DFT results

Cr [Im-3m]; r2SCANh; T_Debye: 584 K [measured: Debye temperature 630 K (compiled low-temperature limit)]
YbIn3 [Pm-3m]; r2SCAN0; T_Debye: 219 K
EuPt4B [P6/mmm]; DFT (r2SCAN) (remark: metallic, and in good metals electrons carry most of the heat); T_Debye: 253 K; κ_min: 0.68 W m⁻¹ K⁻¹